Calculated properties

We ran PBEsol+DMFT on Mo3Co4Sn2 [P-3m1] and found that its electronic heat capacity coefficient γ is 104.13 mJ/(mol K²). When orthorhombic NbNi2 [Immm, #71] (+3.6% [001]/[100] shear strain) is calculated with PBEsol+DMFT, the electronic heat capacity coefficient γ is 6.654 mJ/(mol K²). When the (110) surface of Rh2NiGe [Fm-3m] (8.3 Å film) is calculated with PBEsol+DMFT, the electronic heat capacity coefficient γ is 28.984 mJ/(mol K²). We ran PBEsol+DMFT on hexagonal Ni6InSb [P-6m2, #187] and found that its electronic heat capacity coefficient γ is 15.744 mJ/(mol K²). We ran PBEsol+DMFT on MoPd4 [R-3m] and found that its electronic heat capacity coefficient γ is 15.210 mJ/(mol K²). When hexagonal InVSe2 [P-6m2, #187] is calculated with PBEsol+DMFT, the electronic heat capacity coefficient γ is 5.708 mJ/(mol K²). We ran PBEsol+DMFT on tetragonal Ti2Co [I4/mcm, #140] (same cell size and shape as Zr2Co) and found that its electronic heat capacity coefficient γ is 14.415 mJ/(mol K²). Experimentally, Ti2Co (Fd-3m) has a Sommerfeld coefficient of 5.85 mJ/(mol K²) (by heat capacity, on a single crystal). We ran PBEsol+DMFT on tetragonal BaV2PbO6 [P4/mmm, #123] and found that its electronic heat capacity coefficient γ is 17.63 mJ/(mol K²). When the tetragonal FeCoSn4(100) surface [I422, #97] (t_film = 12.6 Å) is calculated with PBEsol+DMFT, the electronic heat capacity coefficient γ is 37.098 mJ/(mol K²). We ran PBEsol+DMFT on tetragonal MnTiMoCo [P4mm, #99] and found that its electronic heat capacity coefficient γ is 40.12 mJ/(mol K²). When tetragonal Pt4Ni5 [I4/mmm, #139] (-0.8% isotropic strain within the (001) plane) is calculated with PBEsol+DMFT, the electronic heat capacity coefficient γ is 70.128 mJ/(mol K²). We ran PBEsol+DMFT on monoclinic NiWSe4 [P2/c, #13] and found that its electronic heat capacity coefficient γ is 10.908 mJ/(mol K²). When rhombohedral Zr3Nb3N4 [R32, #155] (same cell size and shape as Zr3Mo3N4) is calculated with PBEsol+DMFT, the electronic heat capacity coefficient γ is 13.15 mJ/(mol K²). When tetragonal Sc2RuAl [P4/mmm, #123] (at a pressure of 1.5 GPa) is calculated with PBEsol+DMFT, the electronic heat capacity coefficient γ is 3.964 mJ/(mol K²). When MgZr2Mo [P4/mmm] is calculated with PBEsol+DMFT, the electronic heat capacity coefficient γ is 8.924 mJ/(mol K²). We ran PBEsol+DMFT on YFe2S6 [P-31m] and found that its electronic heat capacity coefficient γ is 30.816 mJ/(mol K²). When tetragonal ordered Hf0.5Zr0.5Mo [P4/mmm, #123] is calculated with PBEsol+DMFT, the electronic heat capacity coefficient γ is 10.000 mJ/(mol K²). We ran PBEsol+DMFT on tetragonal RuCo2GeSi2 [P4mm, #99] and found that its electronic heat capacity coefficient γ is 15.282 mJ/(mol K²). We ran PBEsol+DMFT on a film with its surfaces parallel to the (100) planes of Ni5Ge (≈11 Å thick, Ni → Pt substitution at the outermost Ni sites) and found that its electronic heat capacity coefficient γ is 28.518 mJ/(mol K²). When the monoclinic Ir2Co(001) surface [C2/m, #12] (t_film = 12.0 Å) is calculated with PBEsol+DMFT, the electronic heat capacity coefficient γ is 20.754 mJ/(mol K²). We ran PBEsol+DMFT on L12 TaCo3 and found that its electronic heat capacity coefficient γ is 11.424 mJ/(mol K²). When hexagonal FeNiSi [P63/mmc, #194] is calculated with PBEsol+DMFT, the electronic heat capacity coefficient γ is 29.517 mJ/(mol K²). We ran PBEsol+DMFT on LaCo6As2 [P4/mmm] and found that its electronic heat capacity coefficient γ is 190.26 mJ/(mol K²). We ran PBEsol+DMFT on orthorhombic Co4CO [Fdd2, #43] (same cell size and shape as Co4CN) and found that its electronic heat capacity coefficient γ is 42.480 mJ/(mol K²).